formula; theory; 300 K volume [Å^3/atom]; mass density at room temperature [g/cc]; static bulk modulus [GPa]; B(0 K) [GPa]; B(300 K) [GPa]; Cp at room temperature [J/(mol K)]; experimental value
L12 FeNi3; DFT-r2SCAN; 10.97; 8.78; 212; 207; 202; 94.4; volume 11.14 Å³/atom (diffraction)